Computed values

## Ba4Co3NbO12 (P1)
DFT-HSE06 results
sizes of the largest moments within atomic spheres (Co): 1.01 μB
sizes of the largest moments within atomic spheres (O): 0.10 μB

## hexagonal HfB₂
MACE-MPA-0 (a learned potential that was trained on PBE), at its own relaxed structure and not DFT's results
volume: 10 Å³/atom
experiment: volume = 9.90 Å³/atom (diffraction)

## orthorhombic Ni-Pt-Zn compound NiPtZn (Amm2)
DFT-r2SCAN results
net spin moment (with spin-orbit coupling): 0.26 μB per formula unit

## orthorhombic zirconium titanium ruthenium nitride ZrTiRu₂N₄ (Pmmm)
DFT-r2SCAN results
energy of formation: -0.7 eV/atom